α-FeSi$_2$ deposited on Cd$_2$SeTe(001) by r2SCAN with HSE06 band edges (remark: this method failed a lab check: a barrier's change between two contacts on one III–V crystal; this method failed a lab check: a barrier's change between two nitrides or other such compounds on Si or Ge) -> barrier height Φ$_{Bn}$ 0.18 eV, barrier height Φ$_{Bp}$ 0.91 eV
AlB2-type ScB$_2$ (P6/mmm, No. 191) by rVV10 -> cell length a 3.143 Å, lattice constant c 3.536 Å [experiment: a = 3.15, c = 3.504 Å (single crystal, 213 K, single-crystal X-ray diffraction)]
BeGeAsP (Cc, No. 9), (010) surface, BeP termination above GeAs by DFT-r2SCAN -> bulk CBM minus lowest unoccupied surface-state energy 0.46 eV, direction-averaged surface stress (tensile positive) 0.6 N/m
Na$_4$Ra$_3$P$_4$ (Immm, No. 71) by r2SCAN+rVV10 -> electron effective mass along [010] 0.25 m_e, a-axis electron effective mass 0.51 m_e, electron effective mass m$_e$* along the c direction 37 m_e
Rb3Ce2BiTe6 (C2/m) by r2SCAN+rVV10 -> net magnetization 0.2 μ_B/atom
CsBiS$_2$ (R3m, No. 160) by PET-OMat-S (machine-learned potential) -> isotropic shear modulus μ (Hill approximation) 18.09 GPa, Hill-averaged Young's modulus 46.39 GPa, C11 59.20 GPa, C12 22.01 GPa, C13 22.41 GPa, C33 67.47 GPa
PrCoIrO$_6$ (P312, No. 149) by r2SCAN+U shifted to the HSE06 gap (remark: 4f levels left out) -> calculated absorption edge offset above E$_g$ 0.15 eV, E$_{onset}$ (direct absorption, α = 10/μm) 2.01 eV, direct-transition absorption coefficient α(589 nm) 8.2 per μm, ideal solar cell efficiency for a 0.5 μm thick absorber with direct absorption only 22.1 %
tetragonal SmVO$_4$ (I4$_1$/amd, No. 141) by DFT-r2SCAN -> c$_v$ at 298 K 0.420 J/g·K
Ca$_3$Cr$_3$N$_5$ (P$\bar{1}$, No. 2) by DFT-r2SCAN -> shear elastic modulus 43.6 GPa, modulus of elasticity in tension 116 GPa, Poisson's ratio 0.33, volumetric mass density 3.93 g/cm³, inverse volume compressibility 111 GPa, universal anisotropy factor A$_U$ 2.0
Zn2Fe3CrO8 (R-3m), at 600 K by r2SCAN+U -> phonon frequency below which 50% of the heat is carried 64 cm-1, phonon frequency below which 90% of the heat is carried 180 cm-1
C2H7O8P2Yb (P-1) by r2SCAN+rVV10 shifted to the HSE06 gap -> E$_{onset}$ (direct absorption, α = 1/μm) 4.20 eV, calculated absorption edge offset above E$_g$ 0.06 eV, E$_{onset}$ (direct absorption, α = 10/μm) 4.31 eV, direct-transition absorption coefficient α(589 nm) 0.00 per μm, ideal solar cell efficiency for a 0.5 μm thick absorber with direct absorption only 0.0 %
RuCoSi (P4/nmm) by DFT-PBEsol -> v$_t$ (polycrystal) 3.371 km/s, θ$_D$ from the mean sound velocity 492.5 K
RhPdSn (Pnma, No. 62), (100) surface by DFT-r2SCAN -> surface formation energy 1.3 J/m^2
ZnMn$_2$Br$_6$ (C2/c, No. 15) by r2SCAN+U+rVV10 -> V/N 28 Å³/atom
β-TeO$_3$, at 4 GPa by DFT-PBEsol -> C44 172.1 GPa, Poisson's ratio (Voigt–Reuss–Hill average) 0.158, longitudinal wave velocity of the polycrystalline aggregate 6.325 km/s, v$_t$ (polycrystal) 4.031 km/s, θ$_D$ from the mean sound velocity 589.0 K
ScCu$_2$Zn$_9$ (P6/mmm, No. 191) by DFT-r2SCAN -> Cu quadrupolar coupling magnitude 9.78 MHz, highest pure quadrupole resonance frequency of copper 4.89 MHz
CdCoPu$_2$O$_8$ (Cmmm, No. 65) by r2SCAN+U -> 4d orbital population per Cd atom (occupied states) 9.9, occupied Cd 4d band centre relative to the VBM -6.81 eV, 3d orbital population per Co atom (occupied states) 7.1, occupied Co 3d band centre relative to the VBM -2.84 eV, 6d orbital population per Pu atom (occupied states) 1.5, occupied Pu 6d band centre relative to the VBM -3.82 eV
SrCaP4 (C2), at 3 GPa by DFT-r2SCAN (remark: doubtful: the k-mesh, or the interpolation on it, may be too coarse) -> density of states within about 0.2 eV of the Fermi energy 0.232 states/eV per atom
Li$_2$TiN$_2$ (P$\bar{3}$m1, No. 164), (11$\bar{2}$0) surface, 6.1 Å thick film by rev-vdW-DF2 -> CBM depth below vacuum 2.3 eV
monoclinic Y$_4$Al$_2$O$_9$, Y self-interstitial (Y$_{\mathrm{i}}$) by DD-RSH-CAM -> (+3/+2) defect level above the top of the valence band 6.04 eV, (+3/+2) defect level below the bottom of the conduction band 1.67 eV, (+2/+1) defect level above the top of the valence band 6.17 eV, (+2/+1) defect level below the bottom of the conduction band 1.54 eV, (+1/0) defect level above the top of the valence band 6.47 eV, (+1/0) defect level below the bottom of the conduction band 1.23 eV
Y5B (R-3m) by MACE-MPA-0 (machine-learned potential) -> V/N 29 Å³/atom
CdHgSeTe (Pm, No. 6) by WC (remark: doubtful: it includes the strain energy of another functional's geometry) -> ΔH$_f$ -0.3 eV atom⁻¹
Sr3PtAu2 (Cmmm) by DFT-r2SCAN -> perceptual lightness L* 72, colour parameter a* 1, yellowness (b*) 0.00, chroma C* 1
CaIn$_2$GeO$_6$ (R$\bar{3}$, No. 148) by DFT-HSE06 -> calculated band-gap energy 4.0 eV
body-centered cubic Sn by DFT-r2SCAN -> unscreened Drude plasma energy 11.66 eV, lowest plasmon frequency 13.65 eV, −Re(ε)/Im(ε) at a wavelength of 633 nm 1.6, solar absorptance α$_s$ (opaque) 10 %, visible transmittance T$_{vis}$ at a film thickness of 10 nm 10 %, mean ε2 over 800–2500 nm (interband only, no Drude term) 28
Ca$_8$InN$_4$ (I4/m, No. 87) by DFT-r2SCAN -> principal EFG component V$_{zz}$ at the In site 16.0 ×10²¹ V/m², In-site field-gradient asymmetry parameter 0.00, In quadrupolar coupling magnitude 298 MHz, highest pure quadrupole resonance frequency of indium 49.6 MHz, principal EFG component V$_{zz}$ at the N site -0.97 ×10²¹ V/m², N-site field-gradient asymmetry parameter 0.97
NaNpTaO6 (P-31c) by r2SCAN+U -> E$_{VBM}$ − E$_{VBM}$(opposite spin) 0.28 eV, width of the fully spin-polarized energy window above the CBM 0.20 eV
La8Cu3O16 (P-1) by DFT-r2SCAN -> ΔE to next VB (same spin) 0.03 eV
amorphous Ni$_{50}$B$_{34}$W$_{10}$Ta$_6$ alloy by DFT-r2SCAN (remark: a learned potential made the glass; this method failed its lab check) -> total thermal conductivity κ$_{tot}$ at room temperature 4.74 W m-1 K-1, thermal conductivity due to electrons at room temperature 4.09 W m-1 K-1, lattice thermal conductivity κ$_L$ at room temperature 0.64 W m-1 K-1
K$_2$Mg$_2$TeO$_6$ (C2/m, No. 12) by r2SCAN shifted to the HSE06 gap -> long-wavelength refractive index 1.68, high-frequency dielectric constant 2.83, refractive index at a wavelength of 589 nm 1.70, Δn(λ → ∞) 0.030, refractive-index anisotropy at 589 nm 0.031, V-number 50
Hf$_7$Co$_6$Cu$_2$Sb$_8$ (Imm2, No. 44) by DFT-r2SCAN -> ΔH$_f$ -0.6 eV atom⁻¹
BaCeN$_2$ (P6$_3$/mmc, No. 194) by PBEsol, with HSE06's band energies -> momentum relaxation time τ$_m$ for holes 30 fs, mobility of holes in the c direction for tetragonal, trigonal or hexagonal symmetry 61 cm²/(V s), hole mobility μ$_h$ along the most favorable axis, calculated with full matrix elements 61 cm²/(V s), thermopower magnitude at a hole density of 10¹⁸ cm⁻³ from the same model 480 uV/K, hole density-of-states effective mass (HSE06 bands) 1.33 m_e, in-plane (basal) mobility of electrons in a uniaxial crystal 90 cm²/(V s)